First-principles data

## ScNaP2S6 (space group Fdd2)
r2SCAN meta-GGA results
nearest neighbours (P–S): 2.02 Å
nearest neighbours (Sc–S): 2.59 Å
nearest neighbours (Na–S): 2.92 Å

## MoTe2 (space group R-3m), temperature: 300
r2SCAN+rVV10 results
lattice thermal conductivity along c at 300 K by the Boltzmann equation in r2SCAN: 1.20 W/(m K)
experiment: MoTe2 (P63/mmc): thermal conductivity 2.5 W/(m K) (single crystal, along c, 300 K, TDTR)

## Ca4Sr2TeSe4S (space group C2)
mTASK results
hole mass (harmonic mean over directions): 0.579 m_e

## InSnVF6 (space group P1)
r2SCAN+U+rVV10 results
elastic constant (C44): 8.1 GPa
elastic constant (C55): 15.7 GPa
elastic constant (C66): 11.5 GPa
elastic constant (C14): 1.3 GPa
elastic constant (C15): -0.4 GPa
elastic constant (C16): 0.5 GPa

## In2Rh3Zr2 (space group R-3m)
r2SCAN meta-GGA results
states at the Fermi level per eV per atom of its element (Zr 4d): 0.28
states at the Fermi level per eV per atom of its element (Rh 4d): 0.22
states at the Fermi level per eV per atom of its element (In 5s): 0.026
states at the Fermi level per eV per atom of its element (In 5p): 0.21

## NiSi–AlGaAs2(001) interface
r2SCAN meta-GGA results
interface energy: 1.45 J/m²

## gallium nitride (GaN), In at the Ga position neighboring Fe at the Ga position
HSE06 hybrid DFT results
transition level above valence band (+1/0): 0.05 eV
transition level below conduction band (+1/0): 3.15 eV
transition level above valence band (0/-1): 2.75 eV
transition level below conduction band (0/-1): 0.44 eV

## AuGaS2 (space group Fdd2)
HSE06 hybrid DFT results
theoretical band gap: 2.59 eV